DFT results

We ran r²SCAN+rVV10 on TlPbF3 in Pna2_1, No. 33 and found that its density is 8.12 g/cm3 and its cohesive energy per atom is 3.88 eV/atom.

We ran DFT (PBEsol) on zinc blende ZnS in F-43m, No. 216 (+0.75% uniaxial strain along [111]) and found that its bulk modulus B0 is 78 GPa. In experiments on unstrained ZnS (zincblende, F-43m), the bulk modulus is 76.37 GPa.

We ran MACE-MPA-0 (machine-learned potential) on ordered Zr0.5Ti0.5N in P-6m2, No. 187 (remark: without LO-TO splitting) and found that its top zone-centre optical mode is 594 cm⁻¹.

We ran r2SCAN meta-GGA on NbPtAu in P4mm, No. 99 and found that its density is 16.13 g/cm3, its decomposition energy (negative if stable) is 41 meV atom⁻¹, its cohesive energy per atom is 5.61 eV/atom and its Fermi-level density of states is 0.55 per eV per atom.

When BaZnBr4 in I4_1/a, No. 88 is calculated with G0W0 from r²SCAN (with r²SCAN's spin-orbit coupling added), the calculated lowest direct energy gap at the G0W0 level including spin–orbit interaction is 6.06 eV and the calculated Eg,dir − Eg (G0W0+SOC) is 0.00 eV.

When CoAlV2O8 in Cm, No. 8 is calculated with r2SCAN meta-GGA, the atomic volume is 10.6 Å3/atom.

We ran PET-OMAD-S (machine-learned potential) on B1 TaC and found that its νH is 0.282, its speed of sound (longitudinal, polycrystalline) is 5.934 km/s, its transverse sound velocity vt of the polycrystalline aggregate is 3.267 km/s and its Debye characteristic temperature from elastic data is 488.4 K. Experiment gives TaC (Fm-3m) a Poisson's ratio of 0.25 and a Debye temperature of 459 K (NaCl type, 298 K, diffraction, X-ray Debye-Waller factors).

We ran r²SCAN+rVV10 on sulvanite-type Cu3TaSe4 in P-43m, No. 215 and found that its atomic volume is 22.1 Å3/atom.

We ran r2SCAN meta-GGA on Y2Pt3Zn in R-3m and found that its formation energy from the elements is -1.09 eV/atom.

We ran r²SCAN+U on MnFeIn2O6 in P-6m2, No. 187 and found that its density is 6.18 g/cm3 and its decomposition energy (negative if stable) is 10 meV atom⁻¹.

We ran r2SCAN meta-GGA on Li2Nb2CN2 in P63mc and found that its density is 5.78 g/cm3, its cohesive energy per atom is 5.66 eV/atom and its Fermi-level density of states is 0.04 per eV per atom.

We ran r2SCAN meta-GGA on WRh3 in P63/mmc and found that its unscreened plasma frequency ωp from the r²SCAN functional is 4.53 eV, its ρ(300 K) for 8 nm × 8 nm wire from r2SCAN is 25.1 μΩ·cm, its electrical resistivity due to phonon scattering at 77 K, calculated with Ziman's formula and the r2SCAN functional is 2.75 μΩ·cm, its phonon-limited temperature coefficient of resistivity α (r2SCAN, 300 K) is 0.372 % per K, its electron transport lifetime τtr at 300 K (Drude model, r2SCAN) is 11.1 fs and its electrical resistivity anisotropy ratio (max/min) is 1.21.

We ran r2SCAN meta-GGA on Rb2(IO3)(NO3) in Cm, No. 8 and found that its calculated bandgap is 3.40 eV.

When B19 AuCd in Pmma, No. 51 is calculated with DFT-LDA, the atomic volume is 17.6 Å3/atom. In experiments on AuCd (Pmma), the volume is 18.27 Å³/atom (diffraction).

When HfSiC2 in P-4m2, No. 115 (-2% biaxial strain in the (001) plane) is calculated with r2SCAN meta-GGA, the out-of-plane strain normal to (001) is 1.711 %.

We ran r2SCAN meta-GGA on ThHfSn in P4/nmm, No. 129 and found that its density is 10.75 g/cm3, its decomposition energy (negative if stable) is 41 meV atom⁻¹, its cohesive energy per atom is 5.66 eV/atom and its Fermi-level density of states is 0.69 per eV per atom.